formula, symmetry, case, functional, remark, result, experiment
C12H15Br3, P-1, -, r2SCAN+rVV10, -, energy above hull 81 meV/atom; cohesive energy 4.50 eV/atom; density 2.13 g/cm³, -
Zn4Se3S, #160, "Se-site vacancy (VSe), site 3a at 0 0 0.81", r2SCAN with HSE06 band edges, further charges may be stable, transition level above valence band (+2/0) 1.25 eV; transition level below conduction band (+2/0) 1.22 eV; transition level above valence band (0/-2) 2.23 eV; transition level below conduction band (0/-2) 0.25 eV, -
Ba5Mg4In4, #87, -, r2SCAN, -, volume 35.5 Å³ per atom, -
CsMgFe2Cl8, #2, -, HSE06, -, sizes of the largest moments within atomic spheres (Fe) 3.92 μB; sizes of the largest moments within atomic spheres (Cl) 0.18 μB, -
alpha-Si3N4, #159, "S atom occupying a N lattice site (SN), site 6c at 0.0 0.69 0.04, in the growth that favours it most", r2SCAN with HSE06 band edges, -, formation energy with Fermi level at valence band top (charge +1) 0.04 eV; formation energy with Fermi level at valence band top (charge -1) 8.99 eV; formation energy with Fermi level at valence band top (charge -2) 13.82 eV; formation energy with Fermi level at valence band top (charge -3) 19.03 eV, -
Ti4MoCu3, #123, "-2.4% uniaxial strain along [100], other dimensions held", EAM (force field), -, "energy relative to the unstrained cell 4.412 meV/atom; uniaxial stress, positive in tension -3.957 GPa", -
C4OS5, #7, at 2 GPa, rVV10, -, calculated smallest direct gap 1.484 eV, -
Zr2CS MAX phase, P63/mmc, +3% biaxial strain in the (10-10) plane, LDA, -, calculated band gap 0.00 eV, "unstrained Zr2CS (211 MAX phase, hexagonal, P63/mmc): band gap = 0 eV (metallic, no gap)"